| Compound | Symmetry | Case | Method | Remark | Result | expt. |
|---|---|---|---|---|---|---|
| tetragonal Zr₂La₂O₅Se₂ | I4/mmm | 300 K | r²SCAN | - | median free path (heat carriers) 41 nm; median speed (heat carriers) 2.7 km/s; median lifetime (heat carriers) 12 ps | - |
| monoclinic ThC | C2/m | - | r²SCAN | - | bulk modulus 131 GPa | ThC (Fm-3m): bulk modulus 147 GPa (for a composition of about ThC₀.₉₅, at 300 K, by x-ray diffraction under pressure, on a powder) |
| tetragonal Co₄ScSb₂ | P4₂/mnm | (100) surface, t_film = 3.6 Å | LDA | doubtful: it includes the strain energy of another functional's geometry | surface energy 1.8 J/m² | - |
| orthorhombic ordered Ta₀.₂₅Nb₀.₇₅Mo | Pmmm | - | vdW-DF-cx | - | density of states within about 0.4 eV of the Fermi level 0.708 states/eV per atom | - |
| triclinic Sc₆NiBr₁₀ | P1̄ | - | r2SCAN+rVV10 | - | energy above hull 0.0 meV/atom; cohesive energy 4.33 eV/atom; density 4.23 g/cm³ | - |
| Mg2HfZn9 | R-3m | - | r²SCAN | - | resistivity times mean free path along worst axis 23.5 ×10⁻¹⁶ Ω m² | - |
| orthorhombic Ir₂TiB₄ | Immm | - | GGA-PBEsol | - | volume 9 Å³ per atom | - |
| hexagonal Ta₄SrO₁₁ | P6₃22 | - | r²SCAN | - | lattice thermal conductivity along a at 300 K by the Boltzmann equation in r2SCAN 1.83 W/(m K); lattice thermal conductivity along b at 300 K by the Boltzmann equation in r2SCAN 1.83 W/(m K); lattice thermal conductivity along c at 300 K by the Boltzmann equation in r2SCAN 3.43 W/(m K); free path beyond which half of the heat is carried at 300 K by the Boltzmann equation in r2SCAN 12.8 nm; mean lattice thermal conductivity with one isotope of each element at 300 K by the Boltzmann equation in r2SCAN 2.40 W/(m K); share of the heat-carrying phonons' scattering that is by four-phonon collisions at 300 K by the Boltzmann equation in r2SCAN 18.9 % | - |